Calculated properties

| crystal | symmetry | system | measured | functional | result |
|---|---|---|---|---|---|
| trigonal CaGaSnH | No. 156 | - | - | PET-OMAD-S (machine-learned potential) | lowest zone-center optical phonon frequency (negative if imaginary) 134.4 cm⁻¹; mean coefficient of linear thermal expansion at T = 300 K 16.73 10⁻⁶/K; linear thermal expansivity normal to the c-axis at 300 K 17.41 10⁻⁶/K; linear thermal expansivity along c at 300 K 15.37 10⁻⁶/K; Gruneisen gamma at 300 K 1.224; isobaric heat capacity at 300 K 83.08 J/(mol K) |
| tetragonal RuCoSi2 | No. 123 | - | - | PET-OMAD-S (machine-learned potential) | lowest zone-center optical phonon frequency (negative if imaginary) 128.1 cm⁻¹; mean coefficient of linear thermal expansion at T = 300 K 11.72 10⁻⁶/K; linear thermal expansivity normal to the c-axis at 300 K 13.31 10⁻⁶/K; linear thermal expansivity along c at 300 K 8.555 10⁻⁶/K; Gruneisen gamma at 300 K 2.612; isobaric heat capacity at 300 K 91.24 J/(mol K) |
| YAl2 | Fd-3m | - | - | r²SCAN, harmonic | edge wavenumber ratio ν_high/ν_low for the first gap in the r2SCAN lattice vibration spectrum (1 in the absence of a gap) 1.07; zero-point energy (r2SCAN) 38.9 meV/atom; r²SCAN-calculated S_vib at 298 K 82.2 J/(mol K) |
| tetragonal Al2TeO6 | No. 136 | element: Te | - | a learned potential, harmonic, at constant volume, on a structure that the potential relaxed and DFT didn't | MLIP harmonic CV(298 K) 143.1 J/(mol K) |
| L21 ScCu2Ga | - | - | - | DFT-PBEsol | lowest zone-center optical phonon frequency (negative if imaginary) 121.8 cm⁻¹; mean coefficient of linear thermal expansion at T = 300 K 16.08 10⁻⁶/K; Gruneisen gamma at 300 K 2.070; isobaric heat capacity at 300 K 98.24 J/(mol K); 298.15 K entropy 141.36 J/(mol K) |
| tetragonal TaMo | No. 129 | - | - | PET-OMAD-S (machine-learned potential) | lowest zone-center optical phonon frequency (negative if imaginary) 124.9 cm⁻¹; mean coefficient of linear thermal expansion at T = 300 K 5.778 10⁻⁶/K; Gruneisen gamma at 300 K 1.566; isobaric heat capacity at 300 K 47.64 J/(mol K); 298.15 K entropy 66.18 J/(mol K) |
| hexagonal KNbS2 | No. 194 | - | - | PET-OMAD-S (machine-learned potential) | 298.15 K entropy 107.52 J/(mol K) |
| rock-salt PbSe | Fm-3m | - | linear thermal expansion coefficient = 19.5 10⁻⁶/K (rock-salt, 300 K), Grüneisen parameter = 1.65 (NaCl type), heat capacity = 48.6 J/(mol K) (300 K), standard entropy = 97.9 J/(mol K) (clausthalite, 298 K) | DFT-PBEsol | mean coefficient of linear thermal expansion at T = 300 K 18.21 10⁻⁶/K; Gruneisen gamma at 300 K 2.051; isobaric heat capacity at 300 K 50.76 J/(mol K); 298.15 K entropy 100.46 J/(mol K) |
| KLiHfTe3 | Cmcm | - | - | PBEsol, harmonic | ratio of upper to lower edge frequency of the lowest phonon band gap (PBEsol, 1 if no gap) 2.29; ZPE (PBEsol) 25.6 meV/atom; phonon entropy at 298 K calculated with the PBEsol functional 253.2 J/(mol K) |
| rock salt RbBr | - | - | linear thermal expansion coefficient = 36.9 10⁻⁶/K (NaCl structure, 300 K, X-ray), Grüneisen parameter = 1.47 (300 K), heat capacity = 52.8 J/(mol K) (fcc, 298 K), standard entropy = 110 J/(mol K) (298.15 K, evaluated compilation) | DFT-PBE | mean coefficient of linear thermal expansion at T = 300 K 43.46 10⁻⁶/K; Gruneisen gamma at 300 K 1.639; isobaric heat capacity at 300 K 52.64 J/(mol K); 298.15 K entropy 111.38 J/(mol K) |
| CaCuSb | P-62m | - | - | PBEsol, quasi-harmonic to first order, at constant pressure | molar heat capacity Cp at 300 K using the PBEsol functional 75.0 J/(mol K) |
| tetragonal KNaHgTe2 | No. 119 | element: K | - | r²SCAN, harmonic | edge wavenumber ratio ν_high/ν_low for the first gap in the r2SCAN lattice vibration spectrum (1 in the absence of a gap) 1.79; zero-point energy (r2SCAN) 17.0 meV/atom; r²SCAN-calculated S_vib at 298 K 252.5 J/(mol K); mean vibration frequency of potassium atoms with the r²SCAN meta-GGA 64 cm⁻¹; mean force constant of K (r2SCAN) 10 N/m |
| monoclinic TbLuW2C3 | No. 8 | - | - | PET-OMat, quasi-harmonic to first order, at constant pressure, on a structure that the potential relaxed and DFT didn't | Cp at 300 K (MLIP) 140.7 J/(mol K) |
| Ba2NI | R-3m | element: Ba | - | PBEsol, harmonic | ratio of upper to lower edge frequency of the lowest phonon band gap (PBEsol, 1 if no gap) 1; ZPE (PBEsol) 20.7 meV/atom; phonon entropy at 298 K calculated with the PBEsol functional 181.6 J/(mol K); constant-volume heat capacity at 298 K (PBEsol, harmonic approximation) 96.4 J/(mol K); PBEsol barium phonon band center 84 cm⁻¹; Ba RMS thermal displacement per Cartesian direction at 298 K from PBEsol 0.116 Å |
| LiNbO3-type MnSnO3 | - | - | - | PBEsol, harmonic | ω_max (PBEsol phonons) 624 cm⁻¹; most negative phonon frequency (PBEsol, 0 if no imaginary modes) 0 cm⁻¹; softest optical mode frequency at q = 0 in GGA-PBEsol (negative if unstable) 113 cm⁻¹; constant-volume heat capacity at 298 K (PBEsol, harmonic approximation) 101.5 J/(mol K) |
| hexagonal MgPt | No. 187 | - | - | DFT-PBEsol | 298.15 K entropy 70.34 J/(mol K) |
| hexagonal NbB2 | - | - | linear thermal expansion coefficient = 8 10⁻⁶/K (300 to 1300 K), linear thermal expansion coefficient = 5.51 10⁻⁶/K (polycrystal, in the basal plane, 298 to 1023 K, high-temperature X-ray diffraction), linear thermal expansion coefficient = 8.5 10⁻⁶/K (powder, along c, 300 K, high-temperature X-ray diffraction), heat capacity = 48 J/(mol K) (hexagonal) | DFT-PBEsol | lowest zone-center optical phonon frequency (negative if imaginary) 437.8 cm⁻¹; mean coefficient of linear thermal expansion at T = 300 K 5.599 10⁻⁶/K; linear thermal expansivity normal to the c-axis at 300 K 3.105 10⁻⁶/K; linear thermal expansivity along c at 300 K 10.59 10⁻⁶/K; Gruneisen gamma at 300 K 1.699; isobaric heat capacity at 300 K 49.53 J/(mol K) |
| La4O2N2Se | R3m | - | - | PBEsol, harmonic, at constant volume | constant-volume heat capacity at 298 K (PBEsol, harmonic approximation) 200.7 J/(mol K) |
| CeSbN | P4/nmm | - | - | r²SCAN, harmonic | edge wavenumber ratio ν_high/ν_low for the first gap in the r2SCAN lattice vibration spectrum (1 in the absence of a gap) 1.18; zero-point energy (r2SCAN) 37.8 meV/atom; r²SCAN-calculated S_vib at 298 K 97.5 J/(mol K) |
| SrCuBi | P63/mmc | element: Sr | - | a learned potential, harmonic, on a structure that the potential relaxed and DFT didn't | MLIP ratio of the top to the bottom of the first phonon gap (1 if gapless) 1; ZPE (MLIP) 18.7 meV/atom; harmonic lattice entropy at 298 K from ML force field phonons 136.5 J/(mol K); Sr phonon band center (MLIP) 103 cm⁻¹; one-dimensional root-mean-square displacement of strontium at 298 K (MLIP) 0.105 Å |
| orthorhombic BiIrWO6 | No. 33 | - | - | a learned potential, harmonic, on a structure that the potential relaxed and DFT didn't | MLIP ratio of the top to the bottom of the first phonon gap (1 if gapless) 1.02; ZPE (MLIP) 67.3 meV/atom; harmonic lattice entropy at 298 K from ML force field phonons 188.1 J/(mol K) |
| orthorhombic Sc2S3 | No. 71 | - | Sc2S3 (Fddd): standard entropy = 29.5 cal/(mol K) (298 K) | r²SCAN+rVV10, harmonic | edge wavenumber ratio ν_high/ν_low for the first gap in the r2SCAN lattice vibration spectrum (1 in the absence of a gap) 1; zero-point energy (r2SCAN) 42.7 meV/atom; r²SCAN-calculated S_vib at 298 K 129.5 J/(mol K) |
| tetragonal LiAgIn2Te4 | No. 82 | - | - | PET-OMAD-S (machine-learned potential) | mean coefficient of linear thermal expansion at T = 300 K 12.38 10⁻⁶/K; Gruneisen gamma at 300 K 1.008; isobaric heat capacity at 300 K 192.96 J/(mol K); 298.15 K entropy 349.12 J/(mol K) |
| CsCl-type CsBr | No. 221 | at 2 GPa | CsBr (Pm-3m) at ambient pressure: Grüneisen parameter = 1.93 (298.15 K, thermodynamic), heat capacity = 52.93 J/(mol K) (298 K), standard entropy = 117 J/(mol K) (298 K); CsBr (cubic, Pm-3m) at ambient pressure: linear thermal expansion coefficient = 48 10⁻⁶/K (single crystal) | PET-OMAD-S (machine-learned potential) | mean coefficient of linear thermal expansion at T = 300 K 30.15 10⁻⁶/K; Gruneisen gamma at 300 K 1.933; isobaric heat capacity at 300 K 51.92 J/(mol K); 298.15 K entropy 104.94 J/(mol K) |
| rhombohedral Ga3AlP4 | No. 160 | - | - | DFT-PBEsol | lowest zone-center optical phonon frequency (negative if imaginary) 65.84 cm⁻¹; mean coefficient of linear thermal expansion at T = 300 K 4.606 10⁻⁶/K; linear thermal expansivity normal to the c-axis at 300 K 4.623 10⁻⁶/K; linear thermal expansivity along c at 300 K 4.572 10⁻⁶/K; Gruneisen gamma at 300 K 0.666; isobaric heat capacity at 300 K 172.64 J/(mol K) |
| CuScTe2 | R3m | temperature: 300 | - | self-consistent phonons (a learned potential corrected by r²SCAN, on DFT's structure as the potential relaxed it when warm) | SCPH phonon free energy at 300 K using a machine-learned potential corrected to r2SCAN -42.1 meV/atom; vibrational entropy at 300 K from SCPH with an r2SCAN-corrected machine-learning potential 157.6 J/(mol K); lowest temperature of dynamical stability from SCPH with an r2SCAN-corrected MLIP 0.0 K; SCPH anharmonicity σ at T = 300 K excluding zero-point fluctuations (interatomic potential corrected to the r2SCAN level) 0.27 |
| orthorhombic Ni2MnO4 | No. 65 | - | - | PBEsol, harmonic, at constant volume | constant-volume heat capacity at 298 K (PBEsol, harmonic approximation) 135.8 J/(mol K) |
| tetragonal B2SbP | No. 115 | - | - | DFT-PBEsol | mean coefficient of linear thermal expansion at T = 300 K 3.972 10⁻⁶/K; Gruneisen gamma at 300 K 0.807; isobaric heat capacity at 300 K 68.24 J/(mol K); 298.15 K entropy 62.04 J/(mol K) |
| orthorhombic CuZn | No. 62 | - | CuZn (Pm-3m): heat capacity = 49.2 J/(mol K) (298 K) | PBEsol, quasi-harmonic to first order, at constant pressure | molar heat capacity Cp at 300 K using the PBEsol functional 49.6 J/(mol K) |
| CdZnS2 | P-4m2 | - | - | DFT-PBEsol | lowest zone-center optical phonon frequency (negative if imaginary) 47.71 cm⁻¹; mean coefficient of linear thermal expansion at T = 300 K 5.432 10⁻⁶/K; Gruneisen gamma at 300 K 0.649; isobaric heat capacity at 300 K 91.72 J/(mol K); 298.15 K entropy 131.88 J/(mol K) |
| Hf4CN3 | Pm-3m | - | - | PET-OMAD-S (machine-learned potential) | mean coefficient of linear thermal expansion at T = 300 K 6.144 10⁻⁶/K; Gruneisen gamma at 300 K 1.727; isobaric heat capacity at 300 K 156.24 J/(mol K); 298.15 K entropy 170.48 J/(mol K) |
| orthorhombic MgTiB4 | No. 47 | - | - | PET-OMAD-S (machine-learned potential) | mean coefficient of linear thermal expansion at T = 300 K 6.144 10⁻⁶/K; Gruneisen gamma at 300 K 1.098; isobaric heat capacity at 300 K 93.18 J/(mol K); 298.15 K entropy 62.64 J/(mol K) |